Simulation summary

| Crystal | Symmetry | Case | experiment | Functional | Remark | Result |
|---|---|---|---|---|---|---|
| Sn3Au2Ba2 | Cmcm | - | - | r²SCAN | - | atomic volume 29.7 Å3/atom |
| SnZnSb2 | P-4m2 | - | SnZnSb2 (I-42d): thermal conductivity 4.1 W/(m K) (polycrystal, 85% dense, 295 K, less the electrons' part, laser flash) | r²SCAN | - | softest optical mode frequency at q = 0 (negative if unstable) 47.55 cm^-1; orientation-averaged phonon thermal conductivity at 300 K 14.62 W/(m K); basal-plane (⊥ c) lattice thermal conductivity at T = 300 K 14.96 W/(m K); lattice thermal conductivity in the c direction at 300 K 13.92 W/(m K); isotopically pure lattice thermal conductivity κ_pure at 300 K, averaged over x, y and z 15.07 W/(m K) |
| LaY4Sc | C2/m | - | - | r²SCAN | - | smallest yttrium–yttrium separation d_min 3.53 Å; shortest Y–Sc bond length 3.57 Å; shortest La–Sc bond length 3.58 Å |
| CsGdHgSe3 | Cmcm | - | - | r2SCAN+rVV10 | without LO-TO splitting | maximum zone-center phonon frequency (no LO-TO splitting) 196 cm^-1 |
| HfZr5N6 | P63/mcm | (11-22) surface | - | r²SCAN | - | work function 3.53 eV |
| CuCaLiGeSe4 | I-4 | - | - | r²SCAN | - | net spin moment 0.00 μ_B/atom |
| Cd3Se2S | Cc | nitrogen replacing sulfur (NS) | - | r2SCAN+rVV10 with HSE06 band edges | - | number of unpaired electrons in the +2 charge state 1; number of unpaired electrons in the +1 charge state 0.00; number of unpaired electrons in the 0 charge state 1; number of unpaired electrons in the -1 charge state 0.00 |
| Ga4Ru2Y3 | C2/m | - | - | r²SCAN | - | atomic volume 19.9 Å3/atom |
| MoY6O12 | R-3 | CB electrons | - | HSE06 + SOC | The electrons are so heavy that they may hop rather than move in bands, which the calculation assumes | Seebeck coefficient at 300 K and a carrier concentration of 1e+18 cm⁻³ -738 μV K⁻¹; Seebeck coefficient at 300 K and a carrier concentration of 1e+19 cm⁻³ -540 μV K⁻¹; Seebeck coefficient at 300 K and a carrier concentration of 1e+20 cm⁻³ -341 μV K⁻¹; Seebeck coefficient at 300 K and a carrier concentration of 1e+21 cm⁻³ -135 μV K⁻¹ |
| Sc2BC2 | I4/mmm | - | - | r²SCAN | - | shortest B–C bond length 1.48 Å; shortest Sc–C bond length 2.23 Å |
| SnHgTl2Se4 | I-42m | - | - | r2SCAN+rVV10 and r2SCAN | signs depend on the cell's orientation | piezoelectric coefficient d14 18.1 pC/N; piezoelectric coefficient d36 19.6 pC/N |
| La2H2I3Cl | P3m1 | - | - | HSE06 | - | calculated bandgap 4.16 eV |
| Ca2MgFeC4O12 | P-1 | at T = 600 K | - | r2SCAN+U | - | intragrain lattice thermal conductivity along a for a grain size of 100 nm 2.3 W/(m K); b-axis κ_ph within one 100 nm crystallite 1.9 W/(m K); lattice contribution to the thermal conductivity along c within one grain of size 100 nm 2.0 W/(m K) |
| SnAu2Ge | R-3m | - | - | r²SCAN | - | atomic volume 21.1 Å3/atom |
| montroseite VO2H | - | - | - | r2SCAN+U | - | effective mass of electrons along the crystallographic c axis 2.2 m_0; effective electron mass in the b direction 3.5 m_0; effective electron mass in the a direction 12 m_0 |
| HgSnN2 | I-42d | - | - | optB88-vdW | without LO-TO splitting | maximum zone-center phonon frequency (no LO-TO splitting) 599 cm^-1 |
| SnPbTe2 | R3m | vanadium replacing tin | - | r2SCAN+rVV10 with HSE06 band edges | - | number of unpaired electrons in the 0 charge state 3 |
| RuMoNb14 | Cmmm | - | - | r²SCAN | - | CIE L* 82; a* value 0.00; yellowness (b*) 3; colour coordinate C* (CIELAB) 3 |
| Co3SrSi2 | P6/mmm | - | - | r²SCAN | - | elastic stiffness constant C11 242 GPa; elastic stiffness constant C12 55.9 GPa; elastic stiffness constant C13 118 GPa; elastic stiffness constant C33 252 GPa; elastic stiffness constant C44 106 GPa |
| Ba3Si2As4 | C2/c | CB electrons | - | r2SCAN + SOC | The undoped crystal's own electrons and holes change the coefficient by 10 μV/K or more up to 10¹⁸ per cm³ at 900 K, and the second set's often at heavier doping and lower temperature too. Those values hang on the gap, and on giving electrons and holes the same relaxation time. r2SCAN usually makes a gap too narrow. HSE06 gives these bands a gap of 1.32 eV | maximum power factor per unit relaxation time (PF/τ) at 300 K 8.3 ×10¹⁰ W/(m K² s); maximum power factor per unit relaxation time (PF/τ) at 600 K 23 ×10¹⁰ W/(m K² s); maximum power factor per unit relaxation time (PF/τ) at 900 K 35 ×10¹⁰ W/(m K² s) |
| Zn2GeSe4 | I-42m | at T = 600 K | - | r²SCAN | - | a-axis phonon thermal conductivity κ_ph 2.6 W/(m K); lattice thermal conductivity κ_l in the b direction 2.6 W/(m K); c-axis phonon thermal conductivity k_ph 4.2 W/(m K) |
| Mg2NiCr3S8 | R-3m | - | - | r2SCAN + SOC | - | μ_orb of Ni (spins ∥ c) 0.043 μB; Ni orbital moment for magnetization along the a axis 0.040 μB |
| zinc-blende BP | F-43m | S on P's site, in the growth that favours it most | - | r2SCAN with HSE06 band edges | further charges may be stable | defect formation energy E^f for a mid-gap Fermi level 1.20 eV |
| Ga2YLa | Amm2 | - | - | HSE06 | - | mean density of states in a window of roughly ±0.2 eV centred on E_F 0.472 states/eV per atom; average v_F 3.111 10⁵ m/s |
| SrAu3 | Pnma | - | - | r²SCAN | - | mean Bader basin volume V_Bader of Sr 18.7 Å³; mean Bader basin volume V_Bader of Au 24.4 Å³ |
| InIrRhSc | F-43m | - | - | r²SCAN | - | B_0 179 GPa |
| Sr2LiKCl6 | R3 | - | - | r2SCAN+rVV10 | - | principal component of the electric field gradient at the potassium site 1.01 ×10²¹ V/m²; K quadrupolar asymmetry parameter η_Q 0.00; K NQCC (absolute value) 1.48 MHz; highest-frequency K NQR line 0.738 MHz; principal component of the electric field gradient at the lithium site 0.00 ×10²¹ V/m² |
| TaGd3O7 | Pnma | - | - | r²SCAN | - | elastic stiffness constant C44 73.8 GPa; elastic stiffness constant C55 74.1 GPa; elastic stiffness constant C66 108 GPa |
| Hf2Si/Si(111) | - | - | - | r²SCAN | - | areal energy density of the interface 1.02 J m-2 |
| YbNaO2 | R-3m | - | band gap 4.5 eV (optical absorption) | HSE06 | doubtful: two programs disagree under PBEsol; 4f levels left out | calculated bandgap 5.88 eV |
| ZnIr4 | I4/m | - | - | r²SCAN | - | shortest Ir–Zn bond length 2.67 Å |
| Ta2FeS6 | Cm | - | - | r2SCAN and r2SCAN+rVV10 | - | largest linear electro-optic coefficient 1.82 pm/V; largest product of the cubed refractive index and the Pockels coefficient 100 pm/V; maximum electro-optic figure of merit n³r/ε (ε along the field) 5.96 pm/V |